With PBEsol+DMFT, we obtain for Al5HfTaTi (space group P4/mmm) a Sommerfeld coefficient γ of 9.120 mJ/(mol K²).
With r²SCAN, we obtain for NiZn alloyed with Sn at 3 of 10 Zn positions (remark: it fails the test of stability) a volumetric change from elements to compound of -12.06 %, a ΔH_f of -0.2015 eV/atom and a reaction energy for formation from competing phases of 0.0579 eV/atom.
Calculations on CoGaGe (space group F-43m) with GGA-PBEsol yield a min. optical phonon freq. at Γ (imag. as negative) of 184.5 cm^-1, an α_V/3 (300 K) of 12.91 ppm/K, a Grüneisen constant γ at 300 K of 1.957, an isobaric heat capacity C_p at T = 300 K of 73.59 J/(mol K) and an absolute entropy at 298.15 K of 101.79 J/(mol K).
Calculations on Hf6Ir5Rh (space group C2/m) with r²SCAN yield a convex hull distance ΔE_hull of 3 meV/atom, a cohesive energy of 7.64 eV atom⁻¹, a density of states at the Fermi energy of 0.36 per eV per atom, a Sommerfeld parameter γ from the bare DOS at E_F of 10.1 mJ/(mol K²), a mass density of 16.59 g/cc and a formation enthalpy with spin-orbit coupling of -1.041 eV atom⁻¹.
With r²SCAN, harmonic, at constant volume, we obtain for MgAuGa (space group P-62m) a lattice specific heat at 298 K in the harmonic approximation (r2SCAN) of 71.7 J/(mol K).
Calculations on RhSSe2Y4 (space group P2/m) with r²SCAN yield a convex hull distance ΔE_hull of 30 meV/atom, a cohesive energy of 5.52 eV atom⁻¹, a density of states at the Fermi energy of 0.62 per eV per atom, a Sommerfeld parameter γ from the bare DOS at E_F of 11.76 mJ/(mol K²) and a mass density of 5.72 g/cc.
Calculations on PtRh (space group Pmmn) with PBEsol+DMFT yield a Sommerfeld coefficient γ of 9.524 mJ/(mol K²).
Calculations on MnO12V4 (space group C2) with r²SCAN+U yield a vibrational entropy at 50 K of 32 J/(mol K), a vibrational entropy at 100 K of 92 J/(mol K), a vibrational entropy at 200 K of 218 J/(mol K), a vibrational entropy at 298 K of 325 J/(mol K), a vibrational entropy at 600 K of 566 J/(mol K) and a vibrational entropy at 1000 K of 768 J/(mol K).
With PBEsol+DMFT, we obtain for α-VIr (space group Cmmm) a Sommerfeld coefficient γ of 4.698 mJ/(mol K²).
Calculations on AsSSn (space group P-1) with r²SCAN+rVV10, harmonic yield a band-edge frequency ratio f_upper/f_lower of the first phononic bandgap calculated with r2SCAN (1 if no gap exists) of 1.1, a vibrational zero-point energy at the r²SCAN level of 31.5 meV/atom and a harmonic vibrational entropy at 298 K from r2SCAN of 110.1 J/(mol K).
With r²SCAN, we obtain for NbPSc (space group Pnma) a convex hull distance ΔE_hull of 0.0 meV/atom, a cohesive energy of 5.78 eV atom⁻¹, a density of states at the Fermi energy of 0.42 per eV per atom, a Sommerfeld parameter γ from the bare DOS at E_F of 3.00 mJ/(mol K²) and a mass density of 5.47 g/cc.
With r²SCAN, we obtain for Ca4GaAl3 (space group Pmm2) a convex hull distance ΔE_hull of 36 meV/atom, a cohesive energy of 3.07 eV atom⁻¹, a density of states at the Fermi energy of 0.44 per eV per atom, a Sommerfeld parameter γ from the bare DOS at E_F of 8.32 mJ/(mol K²) and a mass density of 2.38 g/cc.
With PBEsol+DMFT, we obtain for Au2NiSb6 (space group P-31m) a Sommerfeld coefficient γ of 8.028 mJ/(mol K²).
Calculations on Cr3NiSb4 (space group P-3m1) with r²SCAN yield a convex hull distance ΔE_hull of 23 meV/atom, a cohesive energy of 3.31 eV atom⁻¹, a density of states at the Fermi energy of 0.25 per eV per atom, a Sommerfeld parameter γ from the bare DOS at E_F of 4.72 mJ/(mol K²), a mass density of 7.26 g/cc and a formation enthalpy with spin-orbit coupling of -0.149 eV atom⁻¹.
With r²SCAN, we obtain for La4RhSn2 (space group P2_1/m) a convex hull distance ΔE_hull of 83 meV/atom, a cohesive energy of 4.74 eV atom⁻¹, a density of states at the Fermi energy of 0.43 per eV per atom, a Sommerfeld parameter γ from the bare DOS at E_F of 7.14 mJ/(mol K²), a mass density of 6.58 g/cc and a formation enthalpy with spin-orbit coupling of -0.789 eV atom⁻¹.
Calculations on Ag3Ga2InSe6 (space group I-4) with r²SCAN+rVV10 yield a vibrational entropy at 50 K of 103 J/(mol K), a vibrational entropy at 100 K of 222 J/(mol K), a vibrational entropy at 200 K of 394 J/(mol K), a vibrational entropy at 298 K of 505 J/(mol K), a vibrational entropy at 600 K of 709 J/(mol K) and a vibrational entropy at 1000 K of 862 J/(mol K).
With r²SCAN, we obtain for P6Rh7Sr2 (space group P-42_1m) a convex hull distance ΔE_hull of 7 meV/atom, a cohesive energy of 5.14 eV atom⁻¹, a density of states at the Fermi energy of 0.47 per eV per atom, a Sommerfeld parameter γ from the bare DOS at E_F of 16.5 mJ/(mol K²) and a mass density of 7.08 g/cc.
Calculations on FeHf2P (space group P2_1/m) with r²SCAN yield a convex hull distance ΔE_hull of 112 meV/atom, a cohesive energy of 5.97 eV atom⁻¹, a density of states at the Fermi energy of 0.40 per eV per atom, a Sommerfeld parameter γ from the bare DOS at E_F of 3.76 mJ/(mol K²), a mass density of 11.18 g/cc and a formation enthalpy with spin-orbit coupling of -0.775 eV atom⁻¹.
With r²SCAN, we obtain for O2Pb (space group C2/m) a vibrational entropy at 50 K of 9.0 J/(mol K), a vibrational entropy at 100 K of 24.0 J/(mol K), a vibrational entropy at 200 K of 51.3 J/(mol K), a vibrational entropy at 298 K of 73.8 J/(mol K), a vibrational entropy at 600 K of 120.3 J/(mol K) and a vibrational entropy at 1000 K of 157.2 J/(mol K). Experimentally, O2Pb (P42/mnm) has a standard entropy of 68.6 J/(mol K) (298.15 K).
Calculations on ordered CuIn0.5Ga0.5S2 (space group I-4) with r²SCAN yield an α_V/3 (300 K) of 8.471 ppm/K, a Grüneisen constant γ at 300 K of 1.087, an isobaric heat capacity C_p at T = 300 K of 91.36 J/(mol K) and an absolute entropy at 298.15 K of 125.80 J/(mol K).
With r²SCAN, we obtain for BHfRh3 (space group Pm-3m) a constant-volume heat capacity at 50 K of 39.0 J/(mol K), a constant-volume heat capacity at 100 K of 74.0 J/(mol K), a constant-volume heat capacity at 200 K of 97.5 J/(mol K), a constant-volume heat capacity at 298 K of 108.0 J/(mol K), a constant-volume heat capacity at 600 K of 119.5 J/(mol K) and a constant-volume heat capacity at 1000 K of 122.5 J/(mol K).
With r²SCAN, we obtain for BaIn5Ir2 (space group Immm) a convex hull distance ΔE_hull of 0.0 meV/atom, a cohesive energy of 3.96 eV atom⁻¹, a density of states at the Fermi energy of 0.48 per eV per atom, a Sommerfeld parameter γ from the bare DOS at E_F of 9.04 mJ/(mol K²), a mass density of 9.33 g/cc and a formation enthalpy with spin-orbit coupling of -0.422 eV atom⁻¹.
With PET-OMAD-S (machine-learned potential), we obtain for Ca4P2O (space group I4/mmm) a min. optical phonon freq. at Γ (imag. as negative) of 103.3 cm^-1, an α_V/3 (300 K) of 16.23 ppm/K, a linear thermal expansivity normal to the c-axis at 300 K of 11.57 ppm/K, an α_c at 300 K of 25.56 ppm/K, a Grüneisen constant γ at 300 K of 1.746 and an isobaric heat capacity C_p at T = 300 K of 162.12 J/(mol K).
With r²SCAN, we obtain for Fe3Ni (space group Immm) a convex hull distance ΔE_hull of 30 meV/atom, a cohesive energy of 4.70 eV atom⁻¹, a density of states at the Fermi energy of 0.79 per eV per atom, a Sommerfeld parameter γ from the bare DOS at E_F of 7.48 mJ/(mol K²) and a mass density of 8.11 g/cc.
Calculations on C2Na2O4 (space group P2_1/c) with r²SCAN yield a constant-volume heat capacity at 50 K of 26.4 J/(mol K), a constant-volume heat capacity at 100 K of 68.8 J/(mol K), a constant-volume heat capacity at 200 K of 110.4 J/(mol K), a constant-volume heat capacity at 298 K of 132.0 J/(mol K), a constant-volume heat capacity at 600 K of 166.4 J/(mol K) and a constant-volume heat capacity at 1000 K of 184.0 J/(mol K). In experiments on it, the heat capacity is 130 J/(mol K) (281 K, quoted from the NIST WebBook).
Calculations on BaMnSe3 (space group P6_3/mmc) with r²SCAN+rVV10 yield a convex hull distance ΔE_hull of 29 meV/atom, a cohesive energy of 4.11 eV atom⁻¹, a density of states at the Fermi energy of 0.08 per eV per atom, a Sommerfeld parameter γ from the bare DOS at E_F of 0.90 mJ/(mol K²) and a mass density of 5.70 g/cc.
Calculations on Cu3Au-type Pd3Sn with PBEsol+DMFT yield a Sommerfeld coefficient γ of 1.524 mJ/(mol K²).
With PBEsol+DMFT, we obtain for V2S (space group P4/nmm) a Sommerfeld coefficient γ of 6.405 mJ/(mol K²).
With r²SCAN, we obtain for Au3Zn5 (space group C2/m) a convex hull distance ΔE_hull of 23 meV/atom, a cohesive energy of 2.39 eV atom⁻¹, a density of states at the Fermi energy of 0.14 per eV per atom, a Sommerfeld parameter γ from the bare DOS at E_F of 2.72 mJ/(mol K²), a mass density of 12.04 g/cc and a formation enthalpy with spin-orbit coupling of -0.195 eV atom⁻¹.
With r²SCAN, we obtain for CuGaMg2Se4 (space group I-42m) a vibrational entropy at 50 K of 36.8 J/(mol K), a vibrational entropy at 100 K of 100.8 J/(mol K), a vibrational entropy at 200 K of 204.8 J/(mol K), a vibrational entropy at 298 K of 276.0 J/(mol K), a vibrational entropy at 600 K of 410.4 J/(mol K) and a vibrational entropy at 1000 K of 511.2 J/(mol K).
With r²SCAN, we obtain for Cu8Au4Ga (space group Pmm2) a convex hull distance ΔE_hull of 88 meV/atom, a cohesive energy of 3.65 eV atom⁻¹, a density of states at the Fermi energy of 0.26 per eV per atom, a Sommerfeld parameter γ from the bare DOS at E_F of 7.9 mJ/(mol K²), a mass density of 12.37 g/cc and a formation enthalpy with spin-orbit coupling of 0.011 eV atom⁻¹.
Calculations on Ir3Nb2 (space group Immm) with PBEsol+DMFT yield a Sommerfeld coefficient γ of 10.795 mJ/(mol K²).